Computed values

1. Sr2NiTaO6 (space group I4/m): r2SCAN+U logarithmic volume derivative of the magnetic moment 2.35, hydrostatic bulk modulus 160 GPa
2. YRuIr (space group Imma): DFT-r2SCAN logarithmic volume derivative of the magnetic moment 9.17, hydrostatic bulk modulus 193 GPa
3. Ti5FeSb2 (space group I4/mcm): DFT-r2SCAN logarithmic volume derivative of the magnetic moment 1.60, hydrostatic bulk modulus 122 GPa
4. W3MoFe8 (space group P3m1): DFT-r2SCAN logarithmic volume derivative of the magnetic moment 0.99, hydrostatic bulk modulus 219 GPa
5. NiAs-type CoAs: DFT-r2SCAN logarithmic volume derivative of the magnetic moment 11.0, hydrostatic bulk modulus 145 GPa [experiment: CoAs (MnP-type orthorhombic, Pnma): bulk modulus 123 GPa (high-pressure diffraction)]
6. Mn4Fe3Ga2 (space group P-1): DFT-r2SCAN logarithmic volume derivative of the magnetic moment 0.74, hydrostatic bulk modulus 104 GPa
7. CaFe2AsN (space group Cmcm): DFT-r2SCAN logarithmic volume derivative of the magnetic moment 0.82, hydrostatic bulk modulus 106 GPa
8. FeGe (space group Pnma): DFT-r2SCAN logarithmic volume derivative of the magnetic moment 1.19, hydrostatic bulk modulus 126 GPa [experiment: FeGe (cubic B20, P213): bulk modulus 130 GPa (295 K, high-pressure synchrotron powder diffraction)]
9. Rh3Cu5 (space group R-3m): DFT-r2SCAN logarithmic volume derivative of the magnetic moment 8.34, hydrostatic bulk modulus 195 GPa
10. HfZrFeGe2 (space group C2/m): DFT-r2SCAN logarithmic volume derivative of the magnetic moment 1.52, hydrostatic bulk modulus 140 GPa
11. LaCoRh2Ga4 (space group R-3m): DFT-r2SCAN logarithmic volume derivative of the magnetic moment 3.72, hydrostatic bulk modulus 111 GPa
12. MoMnGaN (space group P-3m1): DFT-r2SCAN logarithmic volume derivative of the magnetic moment 1.32, hydrostatic bulk modulus 160 GPa
13. TiCrRh6 (space group P4/mmm): DFT-r2SCAN logarithmic volume derivative of the magnetic moment 1.72, hydrostatic bulk modulus 242 GPa
14. Sc2TiZn3 (space group P4/mmm): DFT-r2SCAN logarithmic volume derivative of the magnetic moment 1.17, hydrostatic bulk modulus 90.5 GPa
15. Sm2Mn12P7 (space group P-6): DFT-r2SCAN (remark: 4f moments left out) logarithmic volume derivative of the magnetic moment 1.16, hydrostatic bulk modulus 88.5 GPa
16. HfMoMn4 (space group F-43m): DFT-r2SCAN logarithmic volume derivative of the magnetic moment 1.37, hydrostatic bulk modulus 110 GPa
17. MnPd7 (space group Fm-3m): DFT-r2SCAN logarithmic volume derivative of the magnetic moment 0.35, hydrostatic bulk modulus 174 GPa
18. Heusler Ir2MnGa: DFT-r2SCAN logarithmic volume derivative of the magnetic moment 0.49, hydrostatic bulk modulus 237 GPa
19. HfCoIrAl (space group F-43m): DFT-r2SCAN logarithmic volume derivative of the magnetic moment 1.12, hydrostatic bulk modulus 198 GPa
20. VW4Ir5 (space group P4/mmm): DFT-r2SCAN logarithmic volume derivative of the magnetic moment 10.3, hydrostatic bulk modulus 341 GPa